DFT results

At the DFT-r2SCAN level, Pu3Au4Al2 (space group C2/m, no. 12) shows a plasma frequency of 1.81 eV, a square root of the mean-square Fermi velocity of 1.84 ×10⁵ m/s, a resistivity–mean free path product (ρλ) of 31.5 ×10⁻¹⁶ Ω m², a minimum plasma frequency of 1.39 eV, a Drude plasma energy (maximum over directions) of 2.28 eV and a product of bulk resistivity and mean free path (ρ_0λ) along the optimal axis of 21.7 ×10⁻¹⁶ Ω m². At the r2SCAN+U level, CeMoBO6 (space group P2_1/c, no. 14) shows a bulk modulus B_0 of 90 GPa. According to r2SCAN+U, CaV2O5 (space group Cmcm, no. 63) has a Ca-site V_zz of -2.55 ×10²¹ V/m², a Ca quadrupolar asymmetry parameter η_Q of 0.04, a magnitude of e²qQ/h at the Ca site of 2.52 MHz, a highest pure quadrupole resonance frequency of calcium of 0.539 MHz, a V-site V_zz of 7.94 ×10²¹ V/m² and a V quadrupolar asymmetry parameter η_Q of 0.44. At the r2SCAN+rVV10 shifted to the HSE06 gap level, vanadocene (C10H10V) shows a refractive index extrapolated to infinite wavelength of 1.77, an electronic dielectric constant of 3.15, a n at 589 nm of 1.81, a zero-frequency electronic birefringence Δn(0) of 0.009, a birefringence Δn at 589 nm of 0.013 and an Abbe number V_d of 32. According to r2SCAN+rVV10, PdPbCl6 (space group R-3m, no. 166) has an E_f of -0.86 eV atom⁻¹. According to DFT-r2SCAN, Sr2Rh2As2N (space group C2/m, no. 12) has a real part of the dielectric function at 633 nm of -1.5 and a dielectric loss factor ε″ at 633 nm wavelength of 9.6. At the DFT-HSE06 level, a disordered solid solution of HgZnSe (Hg content 62.9%) (space group F-43m, no. 216) shows a calculated band gap with SOC of 0.57 eV and a calculated band gap bowing parameter of 0.53 eV. At the DFT-r2SCAN level, K3Li2I5 (space group Imm2, no. 44) (remark: without LO-TO splitting) shows a top zone-centre optical mode of 333 cm-1. According to PET-MAD-S 1.6 (machine-learned potential), CaY3Au4Li4 (space group Cm, no. 8) has a bulk modulus B_0 of 55 GPa. At the DFT-r2SCAN level, Nd5Ge3C (space group P6_3/mcm, no. 193) shows an average Bader charge of Nd of 1.46 e, an average Bader charge of Ge of -1.79 e and an average Bader charge of C of -1.94 e. At the DFT-HSE06 level, Y7ScO12 (space group C2/c, no. 15) shows a calculated direct band gap of 5.54 eV and a calculated band gap with SOC of 5.54 eV. At the r2SCAN+rVV10 level, AgOF2 (space group C2) shows an E_hull of 79 meV/atom, an E_coh per atom of 2.89 eV atom⁻¹ and a density of 4.09 g/cm3. At the DFT-r2SCAN level, CaCuGa2 (space group Cmcm, no. 63) (remark: metallic, and in good metals electrons carry most of the heat) shows a B/G of 1.65, a longitudinal sound velocity v_L of 4.28 km/s, a speed of sound (transverse waves) of 2.48 km/s, a Debye-averaged speed of sound of 2.75 km/s, a T_Debye of 310 K and a glass limit of κ_lat of 0.74 W m⁻¹ K⁻¹. At the DFT-PBEsol level, NaBiS2 (space group Pm, no. 6) shows an average volume per atom of 23.3 Å3/atom. At the DFT-r2SCAN level, MoGeSi (space group P4/nmm) shows a maximum ρλ over the transport axes of 47.4 ×10⁻¹⁶ Ω m². At the r2SCAN+U+rVV10 level, Fr2LiMoI6 (space group Fm-3m, no. 225) shows an average Bader charge of Fr of 0.84 e, an average Bader charge of Li of 0.92 e, an average Bader charge of Mo of 1.29 e and an average Bader charge of I of -0.65 e. According to DFT-r2SCAN, LaInSn6 (space group P4/mmm) has a La-site V_zz of 2.68 ×10²¹ V/m², a La quadrupolar asymmetry parameter η_Q of 0.00, a magnitude of e²qQ/h at the La site of 13.4 MHz, a highest pure quadrupole resonance frequency of lanthanum of 2.86 MHz, an In-site V_zz of -2.50 ×10²¹ V/m² and an In quadrupolar asymmetry parameter η_Q of 0.00. At the r2SCAN+rVV10 level, CsKTl2Br4 (space group P2/m, no. 10) shows an average volume per atom of 38.6 Å3/atom. According to r2SCAN+rVV10 with HSE06 band edges, F_O in C19H20O (space group Cmc2_1, no. 36) (at the chemical potentials of the host's decomposition phases) has a formation energy (E_F = E_g/2) of 1.43 eV. According to DFT-PBEsol, NaSbTe2 (space group R3m) has a lowest zone-center optical phonon frequency (negative if imaginary) of 83.81 cm-1. According to r2SCAN+rVV10, Si19.9B14.8Li2.2O63.1 glass (remark: a learned potential made the glass) has a density of 2.18 g/cm3. At the DFT-r2SCAN level, Li2Si2O5 (space group Pbcn, no. 60) shows an average volume per atom of 11.0 Å3/atom. Experimentally, it has a volume of 11.06 Å³/atom (diffraction). At the r2SCAN+U level, Ba4Fe3MoO12 (space group P4/mmm) shows a m_h* (ab plane) of 1.6 m₀ and a hole effective mass along the c axis of 0.46 m₀. According to DFT-PBEsol, Cd3Zn2Te5 (space group Cm, no. 8) has an average volume per atom of 31.5 Å3/atom.